Computed values

MoO2(OH)2 (Fmm2); DFT (r2SCAN); calculated smallest direct band-gap energy Eg,dir 3.41 eV
hexagonal K6VAsTe3 (P63mc, No. 186), double counting: following, kelvin: 600; PBEsol+DMFT at 600 K, paramagnetic; band gap of the paramagnetic state from DMFT 0.4 eV; maximum persistent local magnetic moment along one axis in the paramagnetic state (DMFT) 2.3 Bohr magnetons; highest DMFT-calculated instantaneous local moment along the quantization axis 2.64 Bohr magnetons
ThOs3C (Pm-3m); DFT (r2SCAN); E_form 0.06 eV per atom
orthorhombic FeCoNi (Imm2, No. 44); EAM (force field); compression modulus 155 GPa; vs measured: FeCoNi (alloy, Fm-3m): bulk modulus = 177 GPa (from single-crystal sound velocities)